First-principles data

Within r²SCAN+rVV10, In(101)/WSSe monolayer (S side down) is found to have a work per unit area to rigidly separate the interface of 0.424 J/m², an interlayer spacing at the contact of 3.16 angstrom, a contact work function of 3.894 eV and a change in E_vac after adding the 2D layer of -0.354 eV.
MgBe₂Se₃ (Cc) (evaluated at temperature T = 600 K) was studied in DFT-r2SCAN, where its lattice thermal conductivity along the a axis within a single 100 nm grain equals 5.5 W/m·K, its lattice contribution to the thermal conductivity along b within one grain of size 100 nm equals 5.1 W/m·K and its lattice thermal conductivity along the c axis within a single 100 nm grain equals 5.4 W/m·K.
Within r²SCAN with HSE06 band edges, the O self-interstitial in Ag₂Ti₄O₉ (C2/m) (in equilibrium with the competing phases the host would decompose into) (remark: further charges may be stable) is found to have a midgap formation energy of 0.25 eV.
Cu₁₃P₂ (P1̄) was studied in DFT-r2SCAN, where its maximum ρλ over the transport axes equals 26.9 ×10⁻¹⁶ Ω m².
Within DFT-r2SCAN, NaRhGeO₄ (Pmmn) is found to have an E_f of -1.6 eV/atom.
Within r²SCAN with HSE06 band edges, a Cd vacancy in CdZnS₂ (P4̄m2) (defect formation energy minimized over growth conditions) (remark: further charges may be stable) is found to have a midgap formation energy of 1.80 eV.
Within DFT-r2SCAN, Ca₂Rh₅InGe₂ (P4/mbm) is found to have a ⟨q_Bader⟩(Ca) of 1.37 e, a ⟨q_Bader⟩(Rh) of -0.70 e, a ⟨q_Bader⟩(In) of 0.44 e and a ⟨q_Bader⟩(Ge) of 0.17 e.
Within HSE12s, Ru₅Ge₂Si₃ (P4/mmm) is found to have a calculated band gap of 0.0 eV.
Within r²SCAN+U, Cs₂CoO₃ (Cmce) is found to have a Cs root mean square displacement (1D RMSD) at 0 K of 0.047 angstrom, a Co root mean square displacement (1D RMSD) at 0 K of 0.042 angstrom and an O root mean square displacement (1D RMSD) at 0 K of 0.069 angstrom.
Zr₂Rh₅As (Pbam) was studied in DFT-r2SCAN, where its volume-normalized absorption cross section of a small nanosphere in water (400–700 nm) equals 8.6 μm²/μm³ and its volume-normalized absorption cross section of a small nanosphere in water (700–1350 nm) equals 2.9 μm²/μm³.
6H-SiC (P6₃mc) was studied in HLE17 (remark: doubtful: the k-points may have missed a band edge, or a crossing of bands), where its electron effective mass equals 0.65 mₑ. Experiment gives it an electron mass of 0.61 m_e (6H).
BiSeO (I4/mmm) was studied in SevenNet-0 (machine-learned potential), where its E_f equals -0.8 eV/atom.
La₂PdZnAs₂O₂ (P4̄m2) was studied in DFT-r2SCAN, where its volume equals 19 Å^3/atom.
YCo₃ (R3̄m) (uniaxial strain ∥ [0001]: +2.4%, transverse dimensions constant) was studied in DFT-PBEsol, where its N(E) within ~0.4 eV of E_F equals 1.326 states/eV per atom, its DOS spin polarization near E_F equals -57.96 %, its largest local magnetic moment (spin contribution) equals 1.457 μ_B, its E_strained − E_unstrained equals 5.296 meV per atom and its stress along the uniaxial loading direction (positive for tension) equals 5.354 GPa. Experimentally, unstrained YCo3 (R-3m) has an ordered moment of 0.4 μB (single crystal, for Co, polarised neutron diffraction).
Within DFT-r2SCAN, Mg3Pt2Au (P4/mmm) is found to have a N(E_F) of 0.25 per eV per atom.
Within r²SCAN+rVV10, MnPt(110) (P4/mmm)/La₂Zr₂O₇(110) (Fd3̄m) is found to have a shortest distance across the interface of 1.95 angstrom and an interfacial dipole of 1.67 eV.